Calculated properties

r²SCAN predicts that AgMg5Pt4 (space group No. 123) has a V_zz(Ag) of 4.37 ×10²¹ V/m² and an electric field gradient asymmetry η at the silver nucleus of 0.00.
r2SCAN+rVV10 gives Ba3Bi4Mg2 (space group No. 12) an elastic stiffness constant C11 of 58.7 GPa, an elastic stiffness constant C12 of 18.6 GPa, an elastic stiffness constant C13 of 15.4 GPa, an elastic stiffness constant C22 of 56.8 GPa, an elastic stiffness constant C23 of 28.9 GPa and an elastic stiffness constant C33 of 53.3 GPa.
r²SCAN gives CeN4Na2Np (space group No. 10) a largest spin magnetic moment in an atom-centered sphere of 1.08 μB.
Experimentally, CO2 (Pa-3) has a volume of 14.82 Å³/atom (150 K, diffraction). PBEsol+D3 gives CO2-III a cell volume per atom of 13.1 Å³ per atom.
r2SCAN+rVV10 predicts that SnTe4Y4 (space group No. 12) (at 300 K) has a size of cubic forces relative to harmonic forces in per cent for classical thermal motion of 18, a four-phonon share of heat-carrying phonon scattering in per cent of 7 and a percent of lattice heat conduction due to interband phonon tunneling of 2.
r2SCAN+rVV10 gives BaBr8MgZn2 (space group No. 147) an electron effective mass of 0.32 m0.
r²SCAN predicts that Hf5Ge4 (space group P63/mcm) has a product of resistivity and electron mean free path along the least favourable axis of 30.7 ×10⁻¹⁶ Ω m².
GAM gives the (10-11) face of In2Mg7 (space group No. 162) (8.1 Å film) a workfunction of 3.64 eV.
HSE06 predicts that Au2O3 (space group No. 43) has an electronic dielectric constant of 6.67, a refractive index n of 2.58, an optical birefringence of 0.632, a reflectivity below the band gap of 0.195 and a high-frequency polarizability α_∞ of 10.3 Å³ per formula unit.
HSE06 predicts that Cs3LaNd2Se6 (space group No. 12) (remark: 4f levels left out) has a calculated energy gap of 2.68 eV.
r²SCAN predicts that LaPd6Sn4 (space group P-6m2) has a lanthanum 5d density of states at the Fermi energy per eV per lanthanum atom of 1.07, a lanthanum 4f density of states at the Fermi energy per eV per lanthanum atom of 0.073, a palladium 4d density of states at the Fermi energy per eV per palladium atom of 0.30, a tin 5s density of states at the Fermi energy per eV per tin atom of 0.049 and a tin 5p density of states at the Fermi energy per eV per tin atom of 0.50.
r2SCAN+rVV10 gives a-C:H (29 at.% H, 2.306 g/cc) (remark: a learned potential made the glass) an E of 294 GPa, a mean coordination number (MCN) of 3.40, an average bond length of 1.474 Å, a ΔE_form of 0.287 eV atom⁻¹ and a pressure of 11 GPa.
In experiments on BLiO2 (P21/c), the volume is 9.26 Å³/atom (diffraction). LDA gives BLiO2 (space group No. 122) a cell volume per atom of 6.9 Å³ per atom.
PET-MAD-S 1.6 (machine-learned potential) gives the (101) face of IrRh2Ta3 (space group No. 123) (8.3 Å film) an E_surf of 2.88 J m-2.
r²SCAN predicts that Al4Ta2Y (space group No. 139) has a wavelength of the reflectance dip of 670 nm and a R_min at the reflectivity dip of 49 %.
PBEsol gives Li6S2Se (space group No. 139) a B_0 of 40 GPa.
r2SCAN+rVV10 predicts that C3H5Cl3MnN2 (space group C2/c) has a pressure derivative of the band gap of -77.4 meV/GPa, a calculated ∂E_g/∂(ln V) of 1.38 eV, a calculated direct band gap deformation potential ∂E_g,dir/∂ln V of 1.28 eV, a logarithmic volume derivative of the magnetic moment of 0.03 and a bulk modulus (K) of 17.9 GPa.
PBEsol predicts that Ca2GeSnTe4 (space group No. 10) has a lowest Γ-point phonon frequency excluding acoustic modes (imaginary reported as negative) of 43.38 cm⁻¹.
r2SCAN+U gives NbO6Sr2V (space group No. 87) an electron DOS mass m_de of 1.6 m0, a N_c at room temperature of 5.3e+19 per cm³, an energy separation to the next conduction band of the same spin of 0.64 eV, a hole effective mass m_h* of 6.0 m0, a valence-band density-of-states effective mass of 11 m0 and a N_v at room temperature of 8.9e+20 per cm³.
r²SCAN gives BaFeO6Os (space group No. 162) a net magnetization of 0.38 μ_B/atom.
a calculation of effective masses (r2SCAN on HSE06's structure, without spin-orbit coupling) predicts that BeGaN3Si (space group No. 33) has a vertical energy spacing from the valence band edge to the next band below of 0.06 eV.
r²SCAN gives the H interstitial adjacent to C substituting for O (H(i)–C(O)) in bixbyite In2O3 (space group No. 206) (remark: C_O–H_i(+7) may not be converged) a metastable E(+7/+6) - E_VBM of 0.30 eV.
HSE06 gives Ba2LaO6Ru (space group No. 148) (+2% uniaxial strain along [0001]) a mean lateral strain ε_lat of -0.685 %.
r²SCAN gives AgMgSe4Sn2 (space group No. 10) a real part ε_1 of the complex permittivity for 633 nm light of 9.9 and an absorptive part ε_2 of the complex permittivity for 633 nm light of 7.7.
HSE12 predicts that BaMoS3 (space group No. 221) (remark: without LO-TO splitting) has a highest-frequency Γ mode without LO–TO splitting of 338 cm⁻¹.
r2SCAN+rVV10 with HSE06 band edges predicts that Cu(111) on top of LiTaO3(11-20) (remark: this method failed a lab check: a barrier's change between two metals on one substrate) has a Schottky barrier to the conduction band of 1.07 eV and a Schottky barrier to the valence band of 4.18 eV.
r2SCAN+U predicts that B2InMnO6 (space group No. 2) (at 600 K) has a κ_ph of 5.6 W/mK, a lattice thermal conductivity κ_pure of isotopically pure material of 5.7 W/mK, a lattice contribution to the thermal conductivity with 100 nm grains of 4.3 W/mK, a lattice heat diffusivity of 1.6 mm²/s, a C_V of 3.58 MJ/(m³ K) and a specific-heat-weighted anharmonic phonon linewidth in percent of frequency of 2.5.
PBEsol gives SrGaF5 (space group Immm) an electron effective mass of 0.58 m0.
r2SCAN+U gives B3CoLaO7 (space group No. 67) (at 300 K) a lattice thermal conductivity along the a axis within a single 100 nm grain of 7.2 W/mK, a b-axis κ_ph within one 100 nm crystallite of 7.2 W/mK and an intragrain lattice thermal conductivity along c for a grain size of 100 nm of 5.1 W/mK.
r2SCAN+rVV10 gives C12H6N4 (space group No. 2) an elastic stiffness constant C45 of -2.2 GPa, an elastic stiffness constant C46 of 0.9 GPa and an elastic stiffness constant C56 of -3.0 GPa.
r²SCAN predicts that NiPt2Au (space group P4mm) has a V_zz(Ni) of 4.18 ×10²¹ V/m², an electric field gradient asymmetry η at the nickel nucleus of 0.00, a Ni quadrupolar coupling magnitude of 16.4 MHz and a Ni NQR frequency ν_NQR (highest line) of 8.19 MHz.
r2SCAN+U predicts that Ca4FeO24Si8Zn3 (space group No. 1) has an elastic stiffness constant C44 of 52.4 GPa, an elastic stiffness constant C55 of 62.6 GPa, an elastic stiffness constant C66 of 64.4 GPa, an elastic stiffness constant C14 of -5.6 GPa, an elastic stiffness constant C15 of -30.6 GPa and an elastic stiffness constant C16 of 29.5 GPa.